| Compound | Space group | System | Functional | Remark | Formation energy from the elements [eV per atom] | measured |
|---|---|---|---|---|---|---|
| GaPBr4Cl4 | I-4 | - | r2SCAN+rVV10 | - | -0.86 | - |
| LiAl2Se3I | Cm | - | r2SCAN+rVV10 | - | -1.08 | - |
| B2O3 | Cmcm | - | DFT-r2SCAN | - | -2.51 | B2O3 (phase not stated): formation enthalpy = -1272.8 kJ/mol (298 K) |
| PtW | Pmma | - | rev-vdW-DF2 | doubtful: it includes the strain energy of another functional's geometry | -0.28 | - |
| CsNiTaSe3 | Cmcm | no spin | DFT-r2SCAN | - | -0.92 | - |
| rock-salt LaAs | Fm-3m | - | DFT-r2SCAN | - | -1.83 | formation enthalpy = -73 kcal/mol (NaCl structure) |
| Dy2Ga3Pt4 | R-3m | - | DFT-r2SCAN | - | -1.04 | - |
| Fe3S4 | C2/m | - | DFT-r2SCAN | - | -0.45 | - |
| BaSn4Te5 | I4/mmm | - | DFT-r2SCAN | - | -0.58 | - |
| Br2F2Hf | P4/mmm | - | r2SCAN+rVV10 | - | -2.74 | - |
| Ag3Sn | Pm-3m | - | PET-OMAD-S (machine-learned potential) | - | -0.03 | Ag3Sn (Pmmn): formation enthalpy = -18.8 kJ/mol (extrapolated from measurements at 327 to 427 K, at 298 K, by electromotive force measurements) |
| Rb4Cr6S7 | Amm2 | - | r2SCAN+rVV10 | - | -1.00 | - |
| ErIO | P4/nmm | - | optB86b-vdW | - | -2.87 | - |
| Cl6Rb2Th | P-3m1 | - | r2SCAN0 | - | -2.49 | - |
| Cl6NbV | R-3 | - | r2SCAN+U | - | -1.49 | - |
| Se2Ti | I41/amd | - | DFT (LDA) | doubtful: it includes the strain energy of another functional's geometry | -0.93 | - |
| RbAgZnSb4 | F222 | - | r2SCAN+rVV10 | - | -0.13 | - |
| BiLi2O3 | C2 | - | DFT-r2SCAN | - | -1.60 | - |
| BaPb5 | P6/mmm | - | r2SCAN+rVV10 | - | -0.33 | - |
| CsCl-type HgLu | Pm-3m | - | DFT-r2SCAN | - | -0.52 | - |
| AgZnSi3As5 | P1 | - | DFT-r2SCAN | - | -0.12 | - |
| BPrS3 | Pna21 | - | DFT-r2SCAN | - | -1.47 | - |
| As3CuTi5 | P63/mcm | - | DFT-r2SCAN | - | -0.83 | - |
| BF4Rb | I41/amd | - | r2SCAN0 | - | -3.34 | BF4Rb (Pnma): formation enthalpy = -1880 kJ/mol |